DFT results

compound  symmetry  system  method  volume [A^3/atom]  experimental value
ZrMo2N3  P-6m2  -  WC  10.6  -
cubic TiRh3  Pm-3m  -  rev-vdW-DF2  14.0  volume 13.96 Å³/atom (diffraction)
tetragonal Sr2Zn3In5  P-4m2  -  r2SCAN  25.1  -
monoclinic BaSr3Mg2P4  Cm  -  PET-OMAD-S (machine-learned potential)  27.1  -
orthorhombic CaAg7F12  Immm  -  r2SCAN  15.3  -
monoclinic BiMnRhSe4  C2/m  -  r2SCAN+rVV10  22.2  -
PdRh3  P-6m2  -  PBEsol  13.8  -
monoclinic TaNb2Mo3  P2/m  (001)-plane biaxial strain: -1%  PBEsol  16.2  -